With DFT (r2SCAN), we obtain for chalcopyrite ZnGeP2 (I-42d) a r2SCAN phonon thermal conductivity in the a direction at 300 K from Boltzmann transport theory of 41.56 W/(m·K), a b-axis lattice thermal conductivity at 300 K from the Boltzmann transport equation with r2SCAN of 41.56 W/(m·K), a κ_ph ∥ c (300 K, BTE, r2SCAN) of 41.69 W/(m·K), a Λ at κ_cum/κ_L = 0.5 (r2SCAN phonon BTE, 300 K) of 511.2 nm, an isotopically pure average lattice thermal conductivity at 300 K (r2SCAN, BTE) of 45.23 W/(m·K) and a Γ_4ph/Γ_total of heat-carrying phonons at 300 K (r2SCAN, BTE) of 8.5 %. In experiments on it, the thermal conductivity is 35 W/(m K) (in the basal plane, 300 K) and the thermal conductivity is 36 W/(m K) (chalcopyrite, single crystal, along c).
Calculations on ordered Mg0.2Cd0.8S (I-4) with r²SCAN+rVV10 yield a r2SCAN phonon thermal conductivity in the a direction at 300 K from Boltzmann transport theory of 7.32 W/(m·K), a b-axis lattice thermal conductivity at 300 K from the Boltzmann transport equation with r2SCAN of 7.32 W/(m·K), a κ_ph ∥ c (300 K, BTE, r2SCAN) of 5.81 W/(m·K), a Λ at κ_cum/κ_L = 0.5 (r2SCAN phonon BTE, 300 K) of 188.5 nm, an isotopically pure average lattice thermal conductivity at 300 K (r2SCAN, BTE) of 6.95 W/(m·K) and a Γ_4ph/Γ_total of heat-carrying phonons at 300 K (r2SCAN, BTE) of 21.7 %.